Sc4ZrAg3 (space group P4/mmm) by r²SCAN -> volume 21 Å³/atom
orthorhombic lanthanum ferrite (space group Pnma) by r²SCAN -> spin moment of Fe 3.80 μB; vs lab value: ordered moment = 4.6 μB (orthorhombic perovskite, for Fe)
K₂MgZrMo₄O₁₆ (space group C2/m) by r2SCAN shifted to the HSE06 gap -> onset of direct absorption at 1 per μm 4.99 eV, theoretical onset above band gap 0.36 eV, onset of direct absorption at 10 per μm 5.44 eV, direct absorption at 589 nm 0.00 per μm, efficiency of an ideal solar cell 0.5 μm thick by direct absorption 0.0 %
Mn3Pt (space group Pm-3n) by PBEsol+DMFT (remark: not the ground state) -> largest lasting moment of a d shell in the paramagnet 3.687 μB, largest instantaneous moment of a d shell 3.817 μB
ErOF (erbium oxyfluoride) (space group Cmme) by GGA-PBEsol -> net magnetic moment 0.0 μB/atom
La₄IrCu (space group P2₁/m) by r²SCAN -> reflectance (450 nm) 44 %, reflectance (550 nm) 59 %, reflectance (633 nm) 65 %, reflectance (650 nm) 66 %
film of TiRu (110) (Pm3̄m) on YF₃ (010) (Pnma) by r2SCAN+rVV10 -> shortest distance across 2.07 Å, interface dipole 0.82 eV
TlCu2InCl6 (space group R-3), at 4 GPa by HSE -> lattice constant a 6.805 Å, lattice constant c 18.06 Å, density 4.533 g/cm³, mean distance to the nearest neighbour 2.331 Å, shortest distance from Tl to its first shell of neighbours 3.030 Å, longest distance from Tl to its first shell of neighbours 3.030 Å
ordered Ga₀.₅Al₀.₅P₀.₆₂₅As₀.₃₇₅ (space group Pmm2), under 2 GPa by r²SCAN -> volume 21 Å³/atom
BaS₂O₇ (barium pyrosulfate) (space group P1̄), (001)-oriented surface, outermost layer a half-occupied layer of Ba, subsurface 3 O by r²SCAN -> outer atoms move out from slab middle (Ba) -0.92 Å
Ga₅AlP₄As₂ (space group P3m1), uniaxial strain ε = +1% along [112̄0] by PET-OMat-S (machine-learned potential) (remark: without LO-TO splitting) -> highest zone-center phonon frequency 429 cm-1
SrBi₂Ta₂O₉ (strontium bismuth tantalate) (space group Cmc2₁) by r2SCAN+rVV10 shifted to the HSE06 gap -> onset of direct absorption at 1 per μm 4.19 eV, theoretical onset above band gap 0.61 eV, onset of direct absorption at 10 per μm 4.51 eV, direct absorption at 589 nm 0.00 per μm, efficiency of an ideal solar cell 0.5 μm thick by direct absorption 0.3 %
rock salt europium monoxide by revPBE+D3 -> bulk modulus 100 GPa; vs lab value: bulk modulus = 110 GPa
Cd₂GeP₄ (space group Pnma), v_{Cd} center, Δμ at the growth limit of lowest defect ΔH_f by r2SCAN with HSE06 band edges (remark: further charges may be stable) -> formation energy with Fermi level in mid gap 0.89 eV
ScAgCuIn (space group F4̄3m) by HSE -> lowest optical phonon at the zone centre (negative if imaginary) 104.0 cm⁻¹
KP4N7 (space group Pnma), at 600 K by r²SCAN -> lattice thermal conductivity 5.0 W/(m K), isotopically pure lattice thermal conductivity 5.1 W/(m K), lattice thermal conductivity in 100 nm grains 4.2 W/(m K), lattice thermal diffusivity 1.7 mm²/s, isochoric heat capacity 2.89 MJ/(m³ K), heat capacity weighted anharmonic linewidth percent of frequency 1.9
Sr₆PdAu₅ (space group Cmmm) by r²SCAN -> states at the Fermi level per eV per atom of its element (Sr 4d) 0.81, states at the Fermi level per eV per atom of its element (Pd 4d) 0.11, states at the Fermi level per eV per atom of its element (Au 5d) 0.044
C₁₂H₉Cl₄N₂O₂ (space group P1̄) by r2SCAN+rVV10 -> nearest neighbours (H–N) 1.02 Å, nearest neighbours (C–H) 1.08 Å, nearest neighbours (C–O) 1.24 Å, nearest neighbours (C–N) 1.34 Å, nearest neighbours (C–C) 1.37 Å, nearest neighbours (C–Cl) 1.71 Å
La₆RuIrAu₂ (space group P2₁/c) by r²SCAN -> resistivity times mean free path along worst axis 36.5 ×10⁻¹⁶ Ω m²
Ni₂In₃ (space group P3̄m1) by r²SCAN -> density of states within about 0.2 eV of the Fermi level 0.313 states/eV per atom, Drude plasma energy (mean over directions) 5.209 eV, Drude plasma energy (in the basal plane) 5.581 eV, Drude plasma energy (along c) 4.371 eV, resistivity times mean free path, ρλ (mean over directions) 14.45 10⁻¹⁶ Ω m², resistivity times mean free path, ρλ (in the basal plane) 12.81 10⁻¹⁶ Ω m²
Nb₂Te₃ (space group C2/m) by PBEsol+DMFT at 600 K with a fixed double counting, paramagnetic -> paramagnet's gap by DMFT 0.0 eV, mass enhancement by DMFT 1.11, electronic heat capacity coefficient γ by DMFT, per formula unit 6.4 mJ/(mol K²), largest instantaneous local moment along one axis by DMFT 1.75 μB, paramagnet's largest lasting local moment along one axis by DMFT 0.14 μB
SmTbS₃ (space group Pnma) by r²SCAN -> hole mass (along a) 0.71 m_e, hole mass (along c) 0.98 m_e, hole mass (along b) 1.1 m_e
Rb₂NaUTe₄ (space group P2/m) by r2SCAN+rVV10 shifted to the HSE06 gap -> refractive index at 589 nm (along b) 2.22, refractive index at 589 nm (at 42° from a) 2.40, refractive index at 589 nm (at 25° from c) 2.81
CaBiRuO₆ (space group P3̄1c) by r2SCAN shifted to the HSE06 gap -> refractive index at long wavelengths 2.48, electronic permittivity 6.14, refractive index at 589 nm 2.97, birefringence at long wavelengths 0.518, birefringence at 589 nm 1.068, onset of direct absorption at 1 per μm 2.22 eV
CuMnIn₂Se₄ (space group I4̄2m) by r2SCAN+rVV10 -> field gradient Vzz (Cu) 0.16 ×10²¹ V/m², field gradient's asymmetry (Cu) 0.00, quadrupole coupling size (Cu) 0.835 MHz, highest NQR line (Cu) 0.417 MHz, field gradient Vzz (Mn) 2.39 ×10²¹ V/m², field gradient's asymmetry (Mn) 0.00
Na₃BP₂ (space group P2₁/c), Pᵢ center by r2SCAN with HSE06 band edges -> transition level above valence band (+1/0) 0.36 eV, transition level below conduction band (+1/0) 2.25 eV, transition level above valence band (0/-1) 1.21 eV, transition level below conduction band (0/-1) 1.40 eV
LaTiO₂N (lanthanum titanium oxynitride) (space group I2₁2₁2₁) by r²SCAN (remark: signs depend on the cell's orientation) -> second-harmonic coefficient (d14) 9.17 pm/V
Heusler Co2FeSn (space group Fm-3m), (110) surface by r²SCAN (remark: on (110), next to Co and Fe) -> energy of NH3's fragments side by side in r2SCAN -0.78 eV
Ba4CaCu3O9 (space group Pm-3n) by r²SCAN -> permittivity at 633 nm (ε1) 2.2, permittivity at 633 nm (ε2) 1.1
P-4m2 InGaAs2(001) [zincblende (100)] on F-43m InP(100), fit 2 by r2SCAN+rVV10 with HSE06 band edges -> valence offset (film less substrate) 0.488 eV, conduction offset (film less substrate) -0.334 eV
Pb₂CuO₂Cl₂ (space group I4/mmm) by r2SCAN+U+rVV10 -> electrons per atom (filled shells, O 2p) 5.0, band centre from the valence band top (filled shells, O 2p) -2.38 eV, electrons per atom (filled shells, Cl 3p) 5.5, band centre from the valence band top (filled shells, Cl 3p) -2.25 eV
RhBO3 (space group P63/m) by Boltzmann equation in r2SCAN -> share of the lattice thermal conductivity that is tunnelling between modes at 300 K by the Boltzmann equation in r2SCAN 0.00 %, ratio of the best direction's lattice thermal conductivity to the worst's at 300 K by the Boltzmann equation in r2SCAN 1.80, lattice thermal conductivity in its worst direction at 300 K by the Boltzmann equation in r2SCAN 47.66 W/(m K), mean width of the phonons, as a share of their frequency, at 300 K by the Boltzmann equation in r2SCAN 0.50 %, mean lattice thermal conductivity at 300 K by the Boltzmann equation in r2SCAN 60.42 W/(m K)